{"formula": "tetragonal YFeGeH", "sg": "#129", "xc": "r²SCAN", "K_0 [GPa]": 94}
{"formula": "TbGa2", "sg": "P6/mmm", "xc": "r²SCAN", "K_0 [GPa]": 83}
{"formula": "tetragonal LaRu2As2", "sg": "#139", "xc": "r²SCAN", "K_0 [GPa]": 110}
{"formula": "triclinic Ag4HgCl7", "sg": "#2", "xc": "r2SCAN+rVV10", "K_0 [GPa]": 32}
{"formula": "monoclinic Cr3CoAs4", "sg": "#10", "xc": "r²SCAN", "K_0 [GPa]": 111}
{"formula": "orthorhombic Pb3ZrTi2O9", "sg": "#25", "xc": "r²SCAN", "K_0 [GPa]": 91}
{"formula": "TaAu2Cu", "sg": "P4/mmm", "xc": "EAM (force field)", "remark": "doubtful: it relaxed to a cell whose proportions differ from the given one's by over 8%", "K_0 [GPa]": 123}
{"formula": "monoclinic BiI2", "sg": "#12", "xc": "r2SCAN+D3(BJ)", "K_0 [GPa]": 13}
{"formula": "rhombohedral BaIrF6", "sg": "#148", "xc": "r²SCAN", "K_0 [GPa]": 43}
{"formula": "orthorhombic ZrCoGe", "sg": "#62", "xc": "r²SCAN", "K_0 [GPa]": 149}
{"formula": "cubic Au3N", "sg": "#221", "xc": "DFT-LDA", "K_0 [GPa]": 132}
{"formula": "tetragonal ScB4", "sg": "#127", "xc": "r²SCAN", "K_0 [GPa]": 183}
{"formula": "orthorhombic CrNbO4", "sg": "#60", "xc": "r²SCAN", "K_0 [GPa]": 244, "observed": "CrNbO4 (alloy, P42/mnm): bulk modulus 180 GPa"}
{"formula": "orthorhombic SrScPd2Al4", "sg": "#38", "xc": "r²SCAN", "K_0 [GPa]": 72}
{"formula": "B2 MgAg", "sg": "Pm-3m", "xc": "PBE0", "K_0 [GPa]": 64, "observed": "bulk modulus 64.8 GPa (beta', single crystal, 350 K, from single-crystal elastic constants)"}
{"formula": "orthorhombic Ca2In", "sg": "#62", "xc": "r²SCAN", "K_0 [GPa]": 30}
{"formula": "Y3AsTe3", "sg": "P63/m", "xc": "r2SCAN+rVV10", "K_0 [GPa]": 34}
{"formula": "hexagonal Ti8AlC4", "sg": "#194", "xc": "r²SCAN", "K_0 [GPa]": 144}
{"formula": "Mg2Pt9Ge", "sg": "P4/mmm", "xc": "r²SCAN", "K_0 [GPa]": 214}
{"formula": "orthorhombic Cu2NiTeO6", "sg": "#73", "xc": "r2SCAN+U", "K_0 [GPa]": 167}
{"formula": "trigonal ordered Rb0.5K1.5NaSb", "sg": "#156", "xc": "GGA-PBEsol", "K_0 [GPa]": 15}
{"formula": "TiNb4Ir5", "sg": "P4/mmm", "xc": "r²SCAN", "K_0 [GPa]": 269}
{"formula": "olivine NiPO4", "xc": "r2SCAN+U", "K_0 [GPa]": 67}
{"formula": "tetragonal Ti3TaIn2", "sg": "#123", "xc": "r²SCAN", "K_0 [GPa]": 111}